crystal  space group  system  experimental value  method  result
monoclinic ZrSn2S6  C2/m  -  -  hybrid DFT (HSE06)  calculated minimum direct energy gap 1.88 eV
tetragonal CsRbSe  P41  -  -  hybrid DFT (HSE06)  calculated minimum direct energy gap 2.22 eV
orthorhombic Cs2Po  Pnma  -  -  hybrid DFT (HSE06)  calculated minimum direct energy gap 2.02 eV
LiInBr4  I-4  -  -  r2SCAN+rVV10  calculated minimum direct energy gap 3.36 eV
tetragonal AgBrF4  I4/mcm  -  -  hybrid DFT (HSE06)  calculated minimum direct energy gap 3.32 eV
rhombohedral ScCl3  R-3  non-spin-polarized  -  r2SCAN+rVV10  calculated minimum direct energy gap 4.26 eV
Bi2RhS4Br  C2/m  -  -  hybrid DFT (HSE06)  calculated minimum direct energy gap 1.79 eV
monoclinic Na2WTcO6  P21/c  -  -  DFT (r2SCAN)  calculated minimum direct energy gap 0.48 eV
trigonal SrMg5Bi4  P-3m1  -  -  hybrid DFT (HSE06)  calculated minimum direct energy gap 0.67 eV
monoclinic MgSe2I  P2  -  -  hybrid DFT (HSE06)  calculated minimum direct energy gap 2.29 eV
β-ZnMoO4  -  -  band gap 3.22 eV (wolframite)  hybrid DFT (HSE06)  calculated minimum direct energy gap 3.57 eV
rhombohedral SrPbLuTaO6  R3  -  -  hybrid DFT (HSE06)  calculated minimum direct energy gap 4.35 eV
Cs2AgF5  F222  -  -  hybrid DFT (HSE06)  calculated minimum direct energy gap 2.18 eV
monoclinic CoSi3P3  Cm  -  CoSi3P3 (P21): smallest direct gap 1.63 eV (powder, diffuse reflectance)  DFT-PBE  calculated minimum direct energy gap 1.03 eV
ScVO4  P2/c  -  ScVO4 (I41/amd): optical gap 3.49 eV (77 K, lowest band of the luminescence excitation spectrum)  hybrid DFT (HSE06)  calculated minimum direct energy gap 3.56 eV
ilmenite-type NaBiO3  -  -  optical gap 2.6 eV (at an unstated temperature)  hybrid DFT (HSE06)  calculated minimum direct energy gap 2.74 eV; calculated band gap in the presence of spin-orbit coupling 2.68 eV
LaTiN2F  Imm2  -  -  r2SCANh  calculated minimum direct energy gap 2.20 eV; theoretical density 5.95 g/cm³
CaMn2N2  P-3m1  -  -  hybrid DFT (HSE06)  calculated minimum direct energy gap 1.37 eV
monoclinic Ba2YAlSe5  P21/m  -  -  hybrid DFT (HSE06)  calculated minimum direct energy gap 1.87 eV
tetragonal NaVO3  P4mm  -  NaVO3 (C2/c): band gap 3.1 eV (powder, 295 K, diffuse reflectance)  DFT (r2SCAN)  calculated minimum direct energy gap 1.40 eV
RbBrCl  I4/mmm  -  -  hybrid DFT (HSE06)  calculated minimum direct energy gap 3.32 eV
monoclinic Li4Ge5O12  C2/c  -  -  DFT (r2SCAN)  calculated minimum direct energy gap 3.67 eV
LaOS  Cmce  -  -  hybrid DFT (HSE06)  calculated minimum direct energy gap 3.05 eV
orthorhombic Na3AgS2  Ibam  -  -  hybrid DFT (HSE06)  calculated minimum direct energy gap 3.54 eV; theoretical density 2.86 g/cm³; energy above the convex hull of competing phases -18 meV per atom